Simulation summary

We ran r2SCAN meta-GGA on Sc3SnN in Cmmm and found that its E_f is -1.26 eV per atom.
We ran rev-vdW-DF2 on Mg₄IrPdIn₂ in P-6m2 and found that its density of states N(E) averaged over approximately EF ± 0.4 eV is 0.443 states/eV per atom.
We ran DFT (PBEsol) on 2H-YCuO2 in P63/mmc and found that its lowest q = 0 optical phonon frequency ν_opt (minus sign if imaginary) is 37.48 cm^-1, its mean clamped-ion dielectric constant is 5.066, its zero-frequency electronic refractive index (directional average) is 2.251 and its linear birefringence (e-ray index minus o-ray index) is -0.133.
When hexagonal V₂AlC(0001) on top of monoclinic Ga₄GeO₈(20-1) is calculated with r2SCAN+rVV10, the shortest distance across the interface is 1.95 angstrom and the dipole potential step across the interface is -1.51 eV.
When Eu₂O₂S in P-3m1 is calculated with r2SCAN meta-GGA, the density of states at the Fermi level is 0.55 per eV per atom.
We ran r2SCAN+rVV10 with HSE06 band edges on a vanadium substitutional on zinc in ordered Hg₀.₂₅Zn₀.₇₅Te in Pmn2₁ (2a site at (0, 0.83, 0.5)) (remark: further charges may be stable) and found that its zero-phonon line (ZPL) for electron capture at q = +1 is 0.90 eV, its relaxation energy for electron capture in charge state +1 is 0.22 eV, its mean phonon energy ħω for electron capture at q = +1 is 14 meV, its lower bound on the HR factor for electron capture at charge +1 is 15.4, its classical CC-diagram barrier to nonradiative electron trapping by a defect of charge +1 is 0.52 eV and its luminescence peak if a centre of charge +1 captures an electron radiatively is 0.68 eV.
We ran r2SCAN meta-GGA on La₁₂RuIr₆ in R-3 and found that its density of states at the Fermi level is 0.52 per eV per atom.
We ran DFT (PBEsol) on Ca2PBr in R-3m and found that its elastic Debye temperature θD is 310.8 K.
We ran r2SCAN meta-GGA on the (101) Ca₂Pt₇AlP₃ surface in I-4m2 (half a plane of Ca termination above Pt and, on the other side, half a plane of Ca termination above Pt, Al, Pt, Ca and P) and found that its average surface energy of the two slab faces is 1.36 J/m2 and its average isotropic surface stress (positive = tensile) is 1.3 N/m.
We ran DFT (PBEsol) on nickelphosphide (Ni₃P) and found that its m_spin(Ni) is 0.00 μB.
We ran r2SCAN+rVV10 on MgGaAlTeSe₃ in P1 and found that its splitting of the top two valence bands is 0.13 eV.
We ran r2SCAN+rVV10 on ordered MoSe₀.₅S₁.₅ in P3m1 (absolute temperature 300 K) and found that its frequency at which the normalised accumulated lattice thermal conductivity for 100 nm crystallites reaches 50% is 113 cm^-1 and its frequency at which the normalised accumulated lattice thermal conductivity for 100 nm crystallites reaches 90% is 174 cm^-1.
We ran r2SCAN meta-GGA on a barium substitutional on hafnium adjacent to a niobium substitutional on hafnium in monoclinic HfO₂ (remark: the host may rearrange around Ba_Hf–Nb_Hf(+1); the host may rearrange around Ba_Hf(0)) and found that its Eb for Ba(Hf)⁰ + Nb(Hf)⁺ → (Ba(Hf)–Nb(Hf))⁺ (positive means attraction) is 0.35 eV.
When Ta₄V₃ in P6/mmm is calculated with SevenNet-l3i5 (machine-learned potential), the lowest q = 0 optical phonon frequency ν_opt (minus sign if imaginary) is 43.88 cm^-1.
We ran r2SCAN+rVV10 with HSE06 band edges on a lead substitutional on thallium in TlDySe₂ in R-3m (under the most favorable growth conditions for the defect) (remark: further charges may be stable) and found that its formation energy at the VBM for charge state +1 is -0.12 eV and its formation energy at the VBM for charge state 0 is 1.09 eV.
When CeNi in Cmcm is calculated with r2SCAN meta-GGA, the mean atoms-in-molecules (AIM) charge on Ce is 1.09 e and the mean atoms-in-molecules (AIM) charge on Ni is -1.09 e.
We ran HSE06 hybrid DFT on Ba₃SrPu₂O₉ in C2/m and found that its computed smallest direct gap is 2.64 eV.
Experimentally, CeCuSi (P63/mmc) has a saturation moment per atom of 0.4 μB (powder, 4.2 K, magnetization to 35 T extrapolated to zero field). When CeCuSi in P6₃/mmc is calculated with r2SCAN meta-GGA (remark: the magnetic order is undecided), the net magnetization is 0.35 Bohr magnetons per atom.
When Pd₆S in P-31c is calculated with r2SCAN meta-GGA, the bare intraband plasma frequency ħω_p is 3.39 eV, the unscreened plasma energy (minimum over polarisation directions) is 3.05 eV, the plasmonic quality factor −ε1/ε2 at 633 nm is 0.25, the percentage of solar radiation absorbed by an opaque slab is 40 %, the daylight transmission at 10 nm thickness is 26 % and the spectral width of the hyperbolic regime is 0.00 eV.
We ran r2SCAN meta-GGA on Ta₂Rh₅Al in Pbam and found that its magnitude of e²qQ/h at the Al site is 5.38 MHz and its highest ν_NQR(Al) is 1.60 MHz.
We ran r2SCAN meta-GGA on BiGaV₂O₈ in P-3m1 and found that its bulk modulus B is 115 GPa.
When Sr2Pb2YCu3O8 in Pmna is calculated with r2SCAN shifted to the HSE06 gap, the computed energy difference ΔE (absorption onset minus band gap) is 0.04 eV, the threshold energy for direct absorption of 10 per micrometer is 2.98 eV, the absorption coefficient at 589 nm from direct transitions is 0.00 per μm and the photovoltaic efficiency limit of a 0.5 μm film from direct optical transitions is 12.3 %.
We ran r2SCAN meta-GGA on Y₃RuB₇ in Cmcm and found that its bulk modulus B is 177 GPa.
We ran r2SCAN+rVV10 with HSE06 band edges on a selenium interstitial in zinc-blende CdSe and found that its zero-phonon line (ZPL) for electron capture at q = +1 is 1.12 eV, its relaxation energy for electron capture in charge state +1 is 0.25 eV, its luminescence peak if a centre of charge +1 captures an electron radiatively is 0.86 eV and its emission linewidth at room temperature for electron capture by the +1 charge state is 0.27 eV.